Computed values

formula; symmetry; case; theory; result; lab value
Na2SO3; P-3; -; revTPSS; "lattice constant a 5.503 Å; lattice constant c 6.159 Å"; a = 5.44, c = 6.13 Å (G3_2)
NbTiS3Te; P3m1; -; r2SCAN+D3(BJ); volume 21.1 Å³/atom; -
(111) intermetallic YV2Al20 surface; Fd-3m; top layer Y, then 3 Al; r2SCAN; work function 3.93 eV; -
cadmium tin zinc telluride CdSnZn2Te4; I-4; +0.75% [001] uniaxial strain; PET-OMat-S (machine-learned potential); volume 35.2 Å³/atom; -
rubidium bismuth scandium telluride Rb2BiScTe4; P2/m; -; r2SCAN+rVV10; "mean Bader charge (Rb) 0.77 e; mean Bader charge (Bi) 0.89 e; mean Bader charge (Sc) 1.73 e; mean Bader charge (Te) -1.04 e"; -
intermetallic MoAl; Fd-3m; -; r2SCAN; "unscreened plasma energy of free electrons 3.55 eV; lowest plasmon 19.78 eV; plasmonic quality −ε1/ε2 at 633 nm 0.37; sunlight absorbed by an opaque piece 40 %; daylight through a 10 nm film 29 %; mean interband ε2 from 800 to 2500 nm 54"; -
intermetallic Sc4RhGa3; Pmm2; -; r2SCAN; "electrons per atom (filled shells, Ga 4p) 2.5; band centre from the Fermi level (filled shells, Ga 4p) -2.41 eV"; -
lithium barium cobalt oxide Li2BaCoO4; I-42m; -; r2SCAN+U; "energy above hull 71 meV/atom; density 4.39 g/cm³"; -
Nb2WS4Se2; Cm; isolated sheet, 1L nanosheet; HSE06+D3(BJ); density of states within about 0.2 eV of the Fermi level 0.498 states/eV per atom; -
alpha-AlF3; R-3c; -; r2SCAN; bulk modulus 45 GPa; bulk modulus = 53.06 GPa (powder, 295 K, diamond-anvil X-ray diffraction)
WTe3O12; P-1; -; r2SCAN+rVV10; magnetic moment 0.00 μB/atom; -
intermetallic Zr7Zn; Fm-3m; -; r2SCAN; "unscreened plasma energy of free electrons 3.96 eV; lowest plasmon 16.00 eV; plasmonic quality −ε1/ε2 at 633 nm 0.69; sunlight absorbed by an opaque piece 34 %; daylight through a 10 nm film 29 %; mean interband ε2 from 800 to 2500 nm 54"; -